| Compound | Space group | Case | measured | Functional | Cell volume per atom [Å3/atom] |
|---|---|---|---|---|---|
| Zn2GaAl8 | C2/m | - | - | r2SCAN | 15.8 |
| hexagonal La$_{3}$Mg$_{3}$Pt$_{2}$Cu | #189 | - | - | r2SCAN | 23.6 |
| CeB6 | Pm-3m | - | volume = 10.11 Å³/atom (100 K, diffraction) | r2SCAN0 | 10.0 |
| Zr6AuSn | Pm-3 | - | - | N12 | 21.0 |
| hexagonal WAl | #187 | - | - | r2SCAN | 15.4 |
| tetragonal MgCd$_{2}$HgTe$_{4}$ | #111 | - | - | optB86b-vdW | 35.0 |
| tetragonal barium tetrafluorostannate | - | - | - | r2SCAN+rVV10 | 16.7 |
| trigonal ScHf$_{3}$Al$_{8}$ | #156 | - | - | r2SCAN | 17.3 |
| tetragonal CaMgIn | #129 | - | - | PBEsol | 27.2 |
| Sc8AsP3Se4 | R-3m | - | - | PET-OMAD-S (machine-learned potential) | 19.1 |
| AgCuTa2O6 | C2/m | - | - | HSE06 | 14.3 |
| tetragonal K$_{3}$MnCl$_{5}$ | #140 | spins alternating (101) planes | - | r2SCAN | 28.2 |
| Cd3Be2S4Te | R3m | - | - | r2SCAN | 22.6 |
| monoclinic AgCuTiSe$_{3}$ | #11 | - | - | r2SCAN | 21.1 |
| KSbS2 | C2/c | - | - | PET-MAD-S 1.6+D3(BJ) (machine-learned potential) | 28.6 |
| tetragonal La$_{2}$PbTe | #123 | - | - | r2SCAN+rVV10 | 34.9 |